Calculated properties

PET-OMAD-S (machine-learned potential) gives Ba6SeS4 (C2/m) a volume of 35.1 Å³ per atom.

r²SCAN predicts that intermetallic La2Pd3ZnSn4 (P-4m2) has a volume of 22.8 Å³ per atom.

r²SCAN predicts that intermetallic CoZn5 (Cm) has a volume of 13.2 Å³ per atom.

r2SCAN+rVV10 predicts that C10H20MgO12 (P-1) has a volume of 8.3 Å³ per atom. Experiment gives C10H20MgO12 (P-1) a volume of 8.84 Å³/atom (296 K, diffraction).

r²SCAN predicts that strontium yttrium silicide (SrY3Si4) (Cm) has a volume of 23.0 Å³ per atom.

r²SCAN predicts that scandium indium phosphide (Sc3InP) (Pm-3m) has a volume of 23.3 Å³ per atom.

HSE06 gives Mn6SbO12 (P-1) a volume of 10.3 Å³ per atom.

r2SCAN+rVV10 gives AuSn2As3 (Cc) a volume of 27.1 Å³ per atom.

r²SCAN gives intermetallic NbVW (P4/nmm) a volume of 15.7 Å³ per atom.

GAM predicts that TaMoCN (P-3m1) has a volume of 10.6 Å³ per atom.

r2SCAN+rVV10 gives C7H5IO (P212121) a volume of 11.8 Å³ per atom.

r2SCAN+D3(BJ) gives silver zinc indium sulfide (AgZn2InS4) (I-42m) a volume of 21.6 Å³ per atom.

r²SCAN predicts that cerium nickel palladium hydride (CeNi4PdH7) (F-43m) has a volume of 8.3 Å³ per atom.

HSE06 predicts that lithium tantalum oxide (LiTaO2) (R3m) has a volume of 9.6 Å³ per atom.

r2SCAN+U predicts that FeSnO3F (Amm2) has a volume of 11.7 Å³ per atom.

r²SCAN predicts that intermetallic La3Ni8Zn3 (Immm) has a volume of 16.6 Å³ per atom.

PBEsol gives 2H-Ge (+2.4% equibiaxial strain in (11-20)) a volume of 23.8 Å³ per atom. Experimentally, unstrained Ge (Fd-3m) has a volume of 22.64 Å³/atom (298 K, diffraction).

r2SCANh gives Na3Ag2AuS3 (Pnma) a volume of 23.9 Å³ per atom.

r²SCAN gives thallium copper sulfide (TlCu4S3) (P4/mmm) a volume of 17.5 Å³ per atom.

r2SCAN+D3(BJ) gives Zr2SiAsTe2 (P-4m2) a volume of 23.1 Å³ per atom.

r2SCAN+U+rVV10 predicts that C4H14N2O10S2V (P-1) has a volume of 9.1 Å³ per atom.

LDA gives Cu2CaGeTe4 (I-42m) a volume of 29.1 Å³ per atom.

r²SCAN gives barium platinum telluride (BaPtTe2) (P4/mbm) a volume of 31.2 Å³ per atom.

r²SCAN predicts that AgBF4 (Cmcm) has a volume of 13.3 Å³ per atom. In experiments on AgBF4 (Pnma), the volume is 12.09 Å³/atom (diffraction).

PBEsol predicts that scandium telluride (Sc2Te3) (P21/m) has a volume of 28.8 Å³ per atom. In the lab, Sc2Te3 (Fddd) shows a volume of 29.41 Å³/atom (298 K, diffraction).

r²SCAN gives double perovskite LiLa2TaO6 a volume of 12.9 Å³ per atom.

r2SCAN+rVV10 predicts that yttrium molybdenum copper oxide (YMo4Cu3O12) (Im-3) has a volume of 10.6 Å³ per atom.

HSE06 gives Be3HgTe4 (P-43m) a volume of 25.3 Å³ per atom.

r²SCAN gives cesium silver iodide (Cs2AgI) (R3m) a volume of 57.1 Å³ per atom.

r²SCAN predicts that Ag2PSe3 (C2/m) has a volume of 24.4 Å³ per atom. Experiment gives Ag2PSe3 (P212121) a volume of 22.54 Å³/atom (diffraction).

r²SCAN predicts that rubidium hafnium oxide (Rb4HfO4) (P-1) has a volume of 22.8 Å³ per atom.

PET-MAD-S 1.6 (machine-learned potential) predicts that SnSi3C2Ge2 (P-4m2) has a volume of 16.2 Å³ per atom.